First-principles data

D023 hafnium trialuminide by vdW-DF2 → E_f -0.38 eV per atom; vs experiment: formation enthalpy = -148 kJ/mol (at 300 K, by direct drop calorimetry)
CH₇N₇O₄ (Pc), at 4 GPa by r2SCAN+D3(BJ) → longest H–neighbour distance in the first coordination sphere 1.016 Å, volume strain ε_V -13.36 %
Mg₂LaZn₂ (Fmmm) by optB86b-vdW → density of states N(E) averaged over approximately E_F ± 0.4 eV 0.791 states/eV per atom
Ca2Pt2Bi (C2/c) by r2SCAN → number of 5d electrons per platinum atom in filled states 9.3, barycentre of the filled part of the Pt 5d band referenced to the Fermi energy -3.09 eV, number of 6s electrons per bismuth atom in filled states 1.8, barycentre of the filled part of the Bi 6s band referenced to the Fermi energy -11.52 eV, number of 6p electrons per bismuth atom in filled states 4.0, barycentre of the filled part of the Bi 6p band referenced to the Fermi energy -3.30 eV
TiCu₄ZnAl₂ (P4/mmm) by HSE06 (remark: without LO-TO splitting) → top zone-centre optical mode 324 cm⁻¹
LaRuSn (Pnma) by r2SCAN → magnitude of the Ru quadrupole coupling constant 174 MHz, highest-frequency Ru NQR line 50.8 MHz, main component V_zz of the EFG tensor at Sn -9.24 ×10²¹ V/m², asymmetry parameter of the electric field gradient at Sn 0.78
non-crystalline HfSiO₄, S_O by HSE06 (remark: this method missed its lab check; a learned potential made the glass; only 3 of 6 sites gave a value) → SD of vertical charge transition level from E_VBM across defect sites (q: +2 → +1) 0.06 eV
GaAlN₂ (Pmc2₁), Al_Ga, in the growth that favours it most by r2SCAN with HSE06 band edges → defect formation energy at mid-gap -0.06 eV
non-crystalline Si₃₄.₃Al₄.₂Ba₃.₃O₁₈N₄₀.₁ by r2SCAN+rVV10 (remark: a learned potential made the glass) → minimum thermal conductivity at 300 K (Cahill-Pohl model) 1.4 W/mK, Cahill–Pohl κ_min in the high-temperature limit 1.8 W/mK, longitudinal sound speed c_L 8.03 km s⁻¹, transverse sound velocity v_t 4.63 km s⁻¹
K₂AlRhSeS₃ (Cm), 1 + 1 superlattice by HSE06 → m_e* 0.52 m₀
Mg₄PdPt₂Ag (R3̄m) by r2SCAN → bulk modulus K 108 GPa
CaLa2YSb4 (P2/m), 121Sb Mössbauer spectrum by r2SCAN+rVV10 → average Mössbauer isomer shift (IS) referenced to InSb 0.88 mm/s
BaTe₃O₈ (C2/c), electron carriers by HSE06 with spin–orbit coupling → thermopower S with 1e+18 carriers/cm³ at 300 K -501 uV/K, thermopower S with 1e+19 carriers/cm³ at 300 K -314 uV/K, thermopower S with 1e+20 carriers/cm³ at 300 K -177 uV/K, thermopower S with 1e+21 carriers/cm³ at 300 K -54 uV/K
Zr₂Co₃Cu (P6₃/mmc) by r2SCAN → net magnetic moment μ 0.57 μB/atom
CaRhAuGa₂ (P4/nmm) by r2SCAN → interband contribution to ε_2 at 0.5 eV 80, interband contribution to ε_2 at 0.75 eV 54, interband contribution to ε_2 at 1 eV 45, interband contribution to ε_2 at 1.25 eV 23, interband contribution to ε_2 at 1.5 eV 17, interband contribution to ε_2 at 2 eV 14
BeGeAs₂ (001) surface (I4̄2d), terminated by a half-occupied layer of As, with BeGe beneath by r2SCAN → depth of empty surface states below the conduction band minimum 0.43 eV, mean in-plane tensile surface stress 0.8 N/m
Na₃CeF₈ (Pm3̄m) by r2SCAN → E_f -3.14 eV per atom
C11H9ClN4OS2 (P-1) by r2SCAN+rVV10 → c-axis hole effective mass 1.2 m₀, hole effective mass at 2° from the a axis 4.4 m₀
Ta₄VC₂N₃ (P3m1) by PBEsol → bulk modulus K 331 GPa
ZrAuGa (112̄0) surface (P6₃mc), 6.5 Å film by HSE06 (remark: doubtful: it includes the strain energy of another functional's geometry) → E_surf 1.90 J/m^2
Rb2SnAs2Se6 (P-3), (0001) surface by band alignment in G0W0 (on r2SCAN's bands) → G0W0 ionization potential of the most stable surface 4.64 eV, surface G0W0 electron affinity 3.24 eV
Ba₆Cu₁₁F₃₄ (P1̄) by r2SCAN+U → net magnetic moment μ 0.00 μB/atom
Sr8SnBi5 (I-4), 119Sn Mössbauer spectrum by r2SCAN+rVV10 → Sn isomer shift relative to CaSnO₃ or SnO₂ 2.37 mm/s, QS(Sn) -0.05 mm/s
CoAu₃Al₆ (P3m1) by r2SCAN → mean interband ε″ (800–2500 nm) 21